Computed values

SCAN+rVV10 predicts that monoclinic C2H6Zn (P21/c, no. 14) (at 1 GPa) has a calculated direct gap E_g,dir of 4.773 eV.
HSE06 predicts that rhombohedral Al5P3Sb2 (R3m, no. 160) (-1.5% isotropic strain within the (10-10) plane) has a calculated direct gap E_g,dir of 1.062 eV, an energy difference ΔE with respect to the unstrained lattice of 5.148 meV/atom and an average in-plane stress (σ_xx + σ_yy)/2 (tensile > 0) of -2.339 GPa.
HSE06 predicts that monoclinic PbSnSTe (010) (Cm, no. 8) (10.7 Å slab) has a calculated direct gap E_g,dir of 1.081 eV.
LDA gives monoclinic Tl2PdHgI6 (C2/m, no. 12) a calculated direct gap E_g,dir of 1.236 eV.
HSE06 gives tetragonal Si4C3Ge (I-42m, no. 121) (+1% strain along [110], no Poisson relaxation) a calculated direct gap E_g,dir of 0.765 eV, an energy difference ΔE with respect to the unstrained lattice of 1.459 meV/atom and a uniaxial stress (+ tensile, − compressive) of 3.776 GPa.
TASK predicts that orthorhombic BeCdO2 (Pmn21, no. 31) has a calculated direct gap E_g,dir of 2.539 eV.
LDA gives Ca2GeSe3 (P-3m1) (on the lattice of Ca2SnSe3) a calculated direct gap E_g,dir of 1.428 eV.
PBEsol gives tetragonal Cu2ZnBr4 (I-42m, no. 121) a calculated direct gap E_g,dir of 1.145 eV.
PBEsol gives tetragonal AgGaGeSe4 (I-4, no. 82) a calculated direct gap E_g,dir of 1.042 eV. When Ag0.5Ga0.5Ge0.5Se2 (alloy, I-42d) is measured, the band gap is 1.86 eV.
PBEsol predicts that CaMoO4 (I41/a) (at 16 GPa) has a calculated direct gap E_g,dir of 3.304 eV. In the lab, CaMoO4 (tetragonal scheelite, I41/a) at ambient pressure shows a band gap of 4.5 eV (single crystal, optical absorption).
PBEsol predicts that monoclinic FrNa2LiCu2P2 (C2/m, no. 12) (at 2 GPa) has a calculated direct gap E_g,dir of 0.336 eV.
PBEsol predicts that tetragonal CaMgSe2 (P4/mmm, no. 123) has a calculated direct gap E_g,dir of 1.419 eV.
CAM-B3LYP predicts that tetragonal CdHg2ZnTe4 (I-4, no. 82) (+0.8% isotropic strain within the (001) plane) has a calculated direct gap E_g,dir of 2.896 eV.
HSE06 predicts that monoclinic IrSbP (P21/c, no. 14) (+0.8% isotropic strain within the (001) plane) has a calculated direct gap E_g,dir of 1.525 eV, an energy difference ΔE with respect to the unstrained lattice of 2.825 meV/atom and an average in-plane stress (σ_xx + σ_yy)/2 (tensile > 0) of 3.136 GPa.
HSE06 gives CsKH2I4 (I422) a calculated direct gap E_g,dir of 4.616 eV.
HSE06 predicts that monoclinic SnTaNbO6 (Cm, no. 8) has a calculated direct gap E_g,dir of 3.876 eV.
HSE06 gives monoclinic Ga2AlP2Sb (Cm, no. 8) (constrained to the Ga2AlP2As lattice) a calculated direct gap E_g,dir of 1.283 eV.
HSE06 gives Cd5SSeTe3 (Cm) (+3% biaxial strain in the (001) plane) a calculated direct gap E_g,dir of 1.274 eV, an energy difference ΔE with respect to the unstrained lattice of 7.688 meV/atom and an average in-plane stress (σ_xx + σ_yy)/2 (tensile > 0) of 1.347 GPa.
LDA predicts that trigonal BaBiAsO6 (P312, no. 149) (constrained to the SrBiAsO6 lattice) has a calculated direct gap E_g,dir of 1.992 eV.
HSE06 gives monoclinic Li2CdI4 (C2/m, no. 12) a calculated direct gap E_g,dir of 3.295 eV.
PBEsol predicts that cubic Hf4Au4InGa3 (P-43m, no. 215) (at 4 GPa) has a calculated direct gap E_g,dir of 0.535 eV.
PBEsol predicts that cubic MgTiIrGa (F-43m, no. 216) (uniaxially strained by +1% along [111]) has a calculated direct gap E_g,dir of 1.146 eV.
RS-DDH gives ZnTe (P3m1) a calculated direct gap E_g,dir of 2.067 eV. Experiment gives ZnTe (zincblende, F-43m) a band gap of 2.3 eV.
r2SCAN-L predicts that monoclinic Tl4SSe (C2/m, no. 12) (remark: doubtful: the gap is so narrow that the bands may be crossed or inverted) has a calculated direct gap E_g,dir of 0.237 eV.
DSH gives CdI2-type SiS2 (P-3m1, no. 164) (-1.5% isotropic strain within the (0001) plane) a calculated direct gap E_g,dir of 3.349 eV.
SG4 gives orthorhombic BaSrAl4S8 (C222, no. 21) (+2% isotropic strain within the (100) plane) a calculated direct gap E_g,dir of 3.877 eV.
HSE06 predicts that wurtzite BeS (at 16 GPa) has a calculated direct gap E_g,dir of 6.310 eV.
HSE06+D3 gives rhombohedral TiSnPtS6 (R3, no. 146) (+2% isotropic strain within the (0001) plane) a calculated direct gap E_g,dir of 1.671 eV, a reciprocal of the direction-averaged inverse hole effective mass of 0.937 m_e, an energy difference ΔE with respect to the unstrained lattice of 7.434 meV/atom and an average in-plane stress (σ_xx + σ_yy)/2 (tensile > 0) of 2.925 GPa.
r²SCAN predicts that hexagonal SrPdO3 (P6322, no. 182) has a calculated direct gap E_g,dir of 2.193 eV.
DSH gives GaAl2N3 (Immm) (at 2 GPa) a calculated direct gap E_g,dir of 4.935 eV. When GaAl2N3 (alloy, P63mc) is measured, the band gap is 4.87 eV (film, optical transmittance and reflectance).
GW (G0W0 from HSE06) predicts that CdPb4S5 (I4/mmm) (+2% uniaxial strain along [100], other dimensions held) has a calculated direct gap E_g,dir of 1.456 eV.
r²SCAN predicts that orthorhombic BaTiF6 (Cmme, no. 67) (constrained to the BaZrF6 lattice) has a calculated direct gap E_g,dir of 4.398 eV.